First-principles data

Q: What does r2SCAN+rVV10 give for tetragonal TiTe4 (P4/mcc)?
A: The bulk modulus is 34 GPa.

Task: estimate the r²SCAN result for tetragonal LiNi4Zn8 (I4/mmm).
Answer: bulk modulus 106 GPa

Q: What does r2SCAN+rVV10 give for beta-MgSO4?
A: The bulk modulus is 80 GPa.
Experimentally, MgSO4 (Cmcm) has a bulk modulus of 64.11 GPa (neutron powder diffraction to 6.4 GPa at room temperature).

Q: What does HSE give for WIr2In (P4/mmm)?
A: The bulk modulus is 257 GPa.

Task: estimate the r²SCAN result for hexagonal YNi6Ga4 (P-6m2).
Answer: bulk modulus 152 GPa

Task: estimate the r2SCAN+U result for triclinic BaFe(BO3)2 (P-1).
Answer: bulk modulus 96 GPa

Q: What does r²SCAN give for PdPt2Sn4 (R-3m)?
A: The bulk modulus is 118 GPa.

Q: What does r²SCAN give for tetragonal TaMo7Ge4Si12 (P4/mmm)?
A: The bulk modulus is 196 GPa.

Task: estimate the rev-vdW-DF2, Reuss's bound, as under hydrostatic pressure result for alpha-quartz-type GaAsO4 (P3_121).
Answer: bulk modulus 36 GPa

Q: What does r²SCAN give for LaPdSbO6 (P312)?
A: The bulk modulus is 147 GPa.

Q: What does GGA-PBEsol give for hexagonal Nb3AlN2 (P6_3/mmc)?
A: The bulk modulus is 221 GPa.

Q: What does r²SCAN give for monoclinic Sr3UO2(TeO3)4 (C2/c)?
A: The bulk modulus is 33 GPa.

Task: estimate the r²SCAN result for Zr2NiAl8 (P4/mmm).
Answer: bulk modulus 115 GPa

Q: What does r²SCAN give for cubic CuSnBi (F-43m)?
A: The bulk modulus is 67 GPa.

Q: What does r2SCAN+U give for SrCu3O4 (Pm-3n)?
A: The bulk modulus is 153 GPa.

Task: estimate the r²SCAN result for orthorhombic ScNiSi (Pnma).
Answer: bulk modulus 142 GPa

Task: estimate the r²SCAN result for tetragonal BaMnCm2S5 (I4/mcm).
Answer: bulk modulus 64 GPa

Task: estimate the r²SCAN result for Ti2PtIn (P4/mmm).
Answer: bulk modulus 148 GPa

Q: What does r²SCAN give for rhombohedral GaInS2 (R3m)?
A: The bulk modulus is 23 GPa.

Q: What does GGA-PBEsol give for cubic Ti2MoAu (Fm-3m)?
A: The bulk modulus is 185 GPa.

Q: What does r2SCAN+U+rVV10 give for Fe2O3 (C2/m)?
A: The bulk modulus is 104 GPa.
When Fe2O3 (corundum type (alpha), R-3c) is measured, the bulk modulus is 225 GPa (single crystal, single-crystal XRD compression).

Task: estimate the r²SCAN result for Ba2ZnGa3Sn4 (P-4m2).
Answer: bulk modulus 48 GPa

Task: estimate the RPA result for wolframite InTaO4 (P2/c) (on the r2SCAN structure).
Answer: bulk modulus 202 GPa
When it is measured, the bulk modulus is 179 GPa (wolframite).

Task: estimate the r2SCAN+rVV10 result for CaLaTe2 (P4/mmm).
Answer: bulk modulus 52 GPa

Q: What does r²SCAN give for SrRhAl4Si2 (P4/mmm)?
A: The bulk modulus is 95 GPa.

Task: estimate the GGA-PBEsol result for orthorhombic Hf2Nb2CN2 (Imm2).
Answer: bulk modulus 253 GPa

Q: What does r2SCANh give for monoclinic PbCrO4?
A: The bulk modulus is 47 GPa.
In the lab, it shows a bulk modulus of 57 GPa (powder, 295 K, X-ray diffraction in a diamond cell).

Task: estimate the LDA+SOC result for trigonal Y2Se3 (P-3m1).
Answer: bulk modulus 65 GPa

Q: What does r²SCAN give for La3AgIn2S8 (I-42d)?
A: The bulk modulus is 55 GPa.

Task: estimate the PET-OMat-S (machine-learned potential) result for monoclinic NaLiCoS2 (Cm).
Answer: bulk modulus 39 GPa

Task: estimate the r²SCAN result for cubic Sr4ScTi3O12 (Im-3m).
Answer: bulk modulus 173 GPa

Q: What does GGA-PBE give for B1 BaS?
A: The bulk modulus is 42 GPa.
In the lab, it shows a bulk modulus of 55.6 GPa.